DFT results

## MnTa₂S₆ in C2/m
DFT (r2SCAN) results
remark: With all its spins parallel, the crystal lies 29 meV per spin above this order in r2SCAN+rVV10, which is far less than in the model. So its spins don't follow the model, and none of these values can be relied on
Curie Weiss temperature: -422 K

## Pt₈Zn₃Si₅ in Pm
DFT (r2SCAN) results
calculated band gap: 0.00 eV

## MgB₇ in Imma, (110) facet, top layer 2 B, then B, from the bulk band edges
hybrid DFT (HSE06) results
surface electron affinity: 3.76 eV

## Hf2VNi in P4/mmm
DFT (r2SCAN) results
calculated band gap with spin-orbit coupling: 0.00 eV

## δ-AuSn in P6₃/mmc, uniaxially strained by -0.75% along [0001]
AM05 results
volume: 22.7 Å³/atom
observed: unstrained AuSn (P63/mmc): volume 22.35 Å³/atom (diffraction)

## ScCo₂ in P6₃/mmc
DFT (r2SCAN) results
mean Bader basin volume (Sc): 10.7 Å³
mean Bader basin volume (Co): 15.3 Å³

## ScMgInGa in Pmmm
DFT (r2SCAN) results
mean Bader charge (Sc): 1.34 e
mean Bader charge (Mg): 1.45 e
mean Bader charge (In): -1.37 e
mean Bader charge (Ga): -1.42 e

## MnNi₅ in Cmmm
DFT (r2SCAN) results
bulk modulus: 195 GPa

## CaAuZnAl₂ in I4mm
DFT (r2SCAN) results
interband ε2 (0.5 eV): 39
interband ε2 (0.75 eV): 21
interband ε2 (1 eV): 24
interband ε2 (1.25 eV): 25
interband ε2 (1.5 eV): 19
interband ε2 (2 eV): 18

## SrAuAl₂Ge in I4mm
DFT (LDA) results
remark: doubtful: it includes the strain energy of another functional's geometry
formation energy: -0.64 eV/atom

## Ge₇Si₉ in P1
DFT (r2SCAN) results
energy above hull: 9 meV/atom
cohesive energy: 4.31 eV/atom
density: 3.73 g/cm³

## YSc₃Rh in Pmmn
DFT (r2SCAN) results
reflectance (450 nm): 42 %
reflectance (550 nm): 50 %
reflectance (633 nm): 53 %
reflectance (650 nm): 52 %

## Rb2Au3Sn2 in P21/c
DFT (r2SCAN) results
states at the Fermi level per eV per atom of its element (Au 5d): 0.065
states at the Fermi level per eV per atom of its element (Sn 5s): 0.021
states at the Fermi level per eV per atom of its element (Sn 5p): 0.75

## Ag₄CuAuNb₂Te₈ in I4̄m2
DFT (PBEsol) results
volume: 29.7 Å³/atom

## NaLaScSbO₆ in Pc
Boltzmann equation in r²SCAN results
share of the lattice thermal conductivity that is tunnelling between modes at 300 K by the Boltzmann equation in r2SCAN: 13.82 %
ratio of the best direction's lattice thermal conductivity to the worst's at 300 K by the Boltzmann equation in r2SCAN: 1.10
lattice thermal conductivity in its worst direction at 300 K by the Boltzmann equation in r2SCAN: 3.33 W/(m K)
mean width of the phonons, as a share of their frequency, at 300 K by the Boltzmann equation in r2SCAN: 2.55 %
mean lattice thermal conductivity in r2SCAN at 300 K: 3.51 W/(m K)

## Zr₃Ni₃Ga₈ in C2/m
DFT (r2SCAN) results
states at the Fermi level per eV per atom of its element (Zr 4d): 1.35
states at the Fermi level per eV per atom of its element (Ni 3d): 0.73
states at the Fermi level per eV per atom of its element (Ga 4s): 0.039
states at the Fermi level per eV per atom of its element (Ga 4p): 0.18

## HfPd₃Au₂ in Cmmm
DFT (r2SCAN) results
states at the Fermi level per eV per atom of its element (Hf 5d): 0.60
states at the Fermi level per eV per atom of its element (Pd 4d): 0.13
states at the Fermi level per eV per atom of its element (Au 5d): 0.084

## Ba₇I₂F₁₂ in P3̄m1
DD-r²SCANH with spin-orbit coupling results
calculated band gap: 5.46 eV

## MnPt2Al4 in R-3m
r²SCAN+rVV10 results
bulk modulus: 153 GPa

## Bi2SeO6 in Ccce, (110) surface, 5.3 Å film
HISS+SOC results
calculated smallest direct gap: 4.590 eV

## In₃GaSe₃S in R3m
DFT (r2SCAN) results
hole mass (harmonic mean over directions): 0.268 m_e

## Mg₂CdZn₂Te₅ in I4̄m2, Mg-site Co, at the chemical potential limit most favorable to the defect
r²SCAN+rVV10 with HSE06 band edges results
formation energy with Fermi level in mid gap: 0.49 eV

## BiNi2Te3 in C2/m
r²SCAN+rVV10 results
field gradient Vzz (Bi): 26.2 ×10²¹ V/m²
field gradient's asymmetry (Bi): 0.67
quadrupole coupling size (Bi): 267 MHz
highest NQR line (Bi): 42.9 MHz

## Sr₂Cd(BO₃)₂ in C2/m
DFT (r2SCAN) results
hole mass (along b): 0.70 m_e
hole mass (at 8° from the normal to the ab plane): 6.1 m_e
hole mass (at 8° from a): 18 m_e